Simulation summary

When Cu2ZnTiS2Se2 [P1] is calculated with DFT-PBEsol, the cell volume per atom is 20 A^3/atom. We ran r2SCAN+rVV10 on Be4P2S [P42/nmc] and found that its cell volume per atom is 13 A^3/atom. When Pd2NiF9 [P321] is calculated with r2SCAN+U, the cell volume per atom is 13 A^3/atom. We ran MACE-MPA-0 (machine-learned potential) on Pt2FeMn3 [P4/mmm] and found that its cell volume per atom is 14 A^3/atom. When Pd6TiY [P4/mmm] is calculated with DFT-r2SCAN, the cell volume per atom is 16 A^3/atom. When La2InGa [P4/mmm] is calculated with DFT-HSE06, the cell volume per atom is 29 A^3/atom. When Sn2SbSe6 [C2/m] is calculated with r2SCAN+rVV10, the cell volume per atom is 26 A^3/atom. We ran DFT-HSE06 on Sn3Pu [Pm-3m] (remark: not the ground state) and found that its cell volume per atom is 25 A^3/atom. In the lab, Sn3Pu (Pm-3m) shows a volume of 24.81 Å³/atom (diffraction).